Computed values

Mo<sub>3</sub>HfS<sub>7</sub>Te (P3m1) by HSE06+D3(BJ) → volume per atom 18.3 Å3/atom
Cd<sub>4</sub>Hg<sub>2</sub>S<sub>3</sub>TeSe<sub>2</sub> (Cm), (001) in-plane biaxial strain of -2.4% by HISS → volume per atom 27.0 Å3/atom
BaIrAsF (P4/nmm) by r2SCAN meta-GGA → volume per atom 20.3 Å3/atom
Y<sub>2</sub>CoPdO<sub>6</sub> (P2<sub>1</sub>/c) by r2SCAN+U → volume per atom 11.4 Å3/atom
La<sub>2</sub>Pt<sub>8</sub>Sn (Amm2) by r2SCAN meta-GGA → volume per atom 19.9 Å3/atom
Cs<sub>2</sub>ZnGe<sub>3</sub>S<sub>8</sub> (P2<sub>1</sub>/c) by r2SCAN+D3 (remark: it relaxed far from the starting structure) → volume per atom 27.3 Å3/atom [experiment: volume 27.55 Å³/atom (293 K, diffraction)]
Ti<sub>3</sub>NbC<sub>2</sub>As<sub>2</sub> (P3m1) by r2SCAN meta-GGA → volume per atom 13.5 Å3/atom
CaBF<sub>5</sub> (Pmn2<sub>1</sub>) by r2SCAN meta-GGA → volume per atom 10.7 Å3/atom